DFT results

compound	symmetry	theory	remark	resistivity ρ at 300 K [uOhm cm]	lab value
NaTl-type lithium aluminide	-	DFT (PBEsol)	doubtful: the k-mesh, or the interpolation on it, may be too coarse	35	resistivity 27 μΩ cm (295 K)
Mg2Zn	Fm-3m	DFT (PBEsol)	-	5	-